Computed values

Task: estimate the DFT-r2SCAN result for O1 Sc1 Se2 Y1 [P4/nmm] (T/K = 600).
Answer: median speed of heat-carrying phonons along the lowest-κ direction 1.9 km s⁻¹ and median heat-carrier lifetime in the least thermally conductive direction 8.2 ps

Q: What does DFT-r2SCAN give for LiYbSb (lithium ytterbium antimonide) [Pnma]?
A: The Pugh's ductility index (B/G) is 1.26, the longitudinal elastic wave velocity (vl) is 3.42 km s⁻¹, the vt is 2.12 km s⁻¹, the average sound velocity is 2.34 km s⁻¹, the Debye temperature θD is 242 K and the minimum phonon thermal conductivity is 0.52 W/m·K.

Q: What does DFT-HSE06 give for KIrH2Cl8 [P-1]?
A: The theoretical energy band gap is 1.16 eV.

Task: estimate the r²SCAN+rVV10 result for a Cl1 F8 P1(100) slab [C2/c].
Answer: E_surf 0.14 J/m²

Q: What does DFT-r2SCAN give for Vac_V^{0} in Nb4VS8 (niobium vanadium sulfide) [P63/mmc] (V-rich regime)?
A: The formation energy without structural relaxation is 3.40 eV and the change in net magnetic moment is -2.3 μ_B.

Task: estimate the r²SCAN and r²SCAN+rVV10 result for yttrium bromide [R-3].
Answer: frequency of the highest polar LO mode 246 cm⁻¹

Q: What does r²SCAN+U give for Mg6ZnCoO8 (magnesium zinc cobalt oxide) [P4/mmm]?
A: The specific heat at constant volume at 298 K is 0.765 J/g·K.

Q: What does DFT-PBEsol give for CsHBr2 [I4/mcm]?
A: The mean atomic volume is 33.5 A^3/atom.

Task: estimate the DFT-r2SCAN result for intermetallic AuAl7 [Fm-3m].
Answer: elastic constant C11 170 GPa, elastic constant C12 70.5 GPa and elastic constant C44 54.9 GPa

Q: What does r²SCAN+U give for Li2FeO2 (lithium iron oxide) [C2/m]?
A: The me* along [10−1] is 0.62 m_e, the electron effective mass along b is 0.67 m_e and the me* along [101] is 1.2 m_e.

Q: What does DFT-PBEsol give for In2SnS5 [P1]?
A: The lattice parameter a is 6.307 Å, the lattice parameter b is 6.363 Å, the unit-cell parameter c is 6.656 Å, the ρ is 3.659 g/cm³, the average nearest-neighbour interatomic distance is 2.404 Å and the mean S–neighbor distance (2 nearest neighbors) is 2.449 Å.

Q: What does r²SCAN+rVV10 give for melt-quenched amorphous ZrBaOx (Zr:Ba = 79:21) (remark: a learned potential made the glass)?
A: The harmonic specific heat at 500 K is 0.486 J/g·K and the harmonic specific heat at 600 K is 0.500 J/g·K.

Task: estimate the DFT-HSE06 result for LaRhTl4Si2 (lanthanum rhodium thallium silicide) [P4/mmm].
Answer: elastic stiffness coefficient c44 24.68 GPa and Hill-averaged Poisson ratio 0.405

Task: estimate the r²SCAN+rVV10 result for a Zn(0001)/CaCO3(10−14) stack (remark: this method failed its lab check).
Answer: W_sep 0.44 J/m², work of adhesion (lesser of the work of separation and twice the metal surface energy) 0.44 J/m² and Young contact angle θY 103 degrees

Q: What does WC give for TiPdGe [F-43m]?
A: The theoretical smallest valence-to-conduction band gap at the same k-point is 1.480 eV.

Q: What does r²SCAN+rVV10 give for C2/c LuNbO4(110) on P63/mmc Na3P(10-11)?
A: The W_sep is 1.28 J/m², the minimum interfacial distance is 2.17 Å and the interfacial dipole shift is 0.38 eV.

Task: estimate the r²SCAN shifted to the HSE06 gap result for Na4U3TiN8 [C2].
Answer: theoretical absorption onset relative to the band gap 0.03 eV, lowest photon energy with direct absorption coefficient α_dir ≥ 10 μm⁻¹ 2.42 eV, α_dir(589 nm) 0.00 per μm and ideal PCE at 0.5 μm absorber thickness (direct transitions only) 13.4 %

Q: What does r²SCAN+rVV10 give for YPaS4 (yttrium protactinium sulfide) [C2/m]?
A: The vibrational contribution to the free energy at 50 K is 36 meV atom⁻¹, the vibrational contribution to the free energy at 100 K is 32 meV atom⁻¹, the vibrational contribution to the free energy at 200 K is 15 meV atom⁻¹, the vibrational contribution to the free energy at 298 K is -13 meV atom⁻¹, the vibrational contribution to the free energy at 600 K is -139 meV atom⁻¹ and the vibrational contribution to the free energy at 1000 K is -366 meV atom⁻¹.

Task: estimate the DFT-r2SCAN result for intermetallic W2Fe3Ir4 [C2/m].
Answer: Drude plasma energy ħΩ_p 4.31 eV, r.m.s. Fermi speed 3.93 ×10⁵ m/s, interconnect figure of merit ρλ 11.5 ×10⁻¹⁶ Ω m², lowest Drude plasma frequency 3.50 eV, maximum Drude plasma frequency 4.71 eV and product of resistivity and electron mean free path along the most favourable axis 9.58 ×10⁻¹⁶ Ω m²

Q: What does r²SCAN+rVV10 with HSE06 band edges give for Zr on Sc's site in BaCuScTe2Se [Cmcm] (remark: further charges may be stable)?
A: The no-phonon line energy for hole trapping by the defect in charge state 0 is 0.78 eV, the lattice relaxation energy for hole capture by the 0 charge state is 0.15 eV, the luminescence peak if a centre of charge 0 captures a hole radiatively is 0.63 eV and the emission linewidth at 300 K for hole capture by the 0 charge state is 0.21 eV.

Q: What does DFT-r2SCAN give for intermetallic La2YMg6 [P6/mmm]?
A: The ħω_p (intraband, unscreened) is 3.47 eV, the minimum unscreened ħω_p over polarizations is 2.76 eV, the lowest plasmon energy is 11.36 eV, the localised surface plasmon Q factor (−ε1/ε2) for 633 nm light is 0.65, the solar absorptance of an opaque sample is 33 % and the fraction of daylight transmitted by a 10-nm-thick film is 27 %.

Q: What does r²SCAN+rVV10 give for cotunnite-type BaH2(100)/α-Ge3N4(10-10)?
A: The W_sep is 1.76 J/m², the minimum interfacial distance is 1.57 Å and the interfacial dipole shift is -1.14 eV.

Task: estimate the r²SCAN+U result for As1 Ba1 Mo1 O6 [P312].
Answer: bulk modulus B0 103 GPa

Task: estimate the DFT-HSE06 result for Sc3CoNi2 [P4/mmm] (remark: doubtful).
Answer: mean atomic volume 16.2 A^3/atom

Task: estimate the DFT-r2SCAN result for bixbyite gadolinium oxide.
Answer: αV/3 at 1000 K 8.1 ppm/K and αV/3 at 1300 K 8.1 ppm/K

Task: estimate the DFT-HSE06 result for RbPaNpO6 [Imma].
Answer: theoretical energy band gap 3.77 eV

Q: What does DFT-HSE06 give for As4 Cd1 Ge1 In2 [I-4]?
A: The theoretical energy band gap is 0.10 eV.

Task: estimate the DFT-r2SCAN result for Na3LiHf2O6 (sodium lithium hafnium oxide) [C2/m].
Answer: mean atomic volume 11.7 A^3/atom

When HoVO3 (Pnma) is measured, the ordered moment is 6.9 μB (single crystal, for Ho, 6 K, single-crystal neutron diffraction).
Q: What does DFT-HSE06 give for perovskite HoVO3 (remark: 4f moments left out; the magnetic order is undecided)?
A: The largest atomic magnetic moment is 1.51 μ_B.

Q: What does DFT-PBEsol give for Mg2CuGaSe4 (magnesium copper gallium selenide) [I-42m]?
A: The mh* (harmonic average over directions) is 0.427 m_e, the G_VRH is 19.87 GPa, the Young's modulus (Voigt–Reuss–Hill average) is 53.46 GPa, the elastic stiffness coefficient c11 is 72.29 GPa and the elastic stiffness coefficient c12 is 50.35 GPa.

Task: estimate the DFT-HSE06 result for KTl2In3Cl6 (potassium thallium indium chloride) [C2/m].
Answer: theoretical energy band gap 2.83 eV

Q: What does DFT-r2SCAN give for Br2 Ca2 S1 [R-3m]?
A: The total magnetic moment per atom is 0.00 μ_B/atom.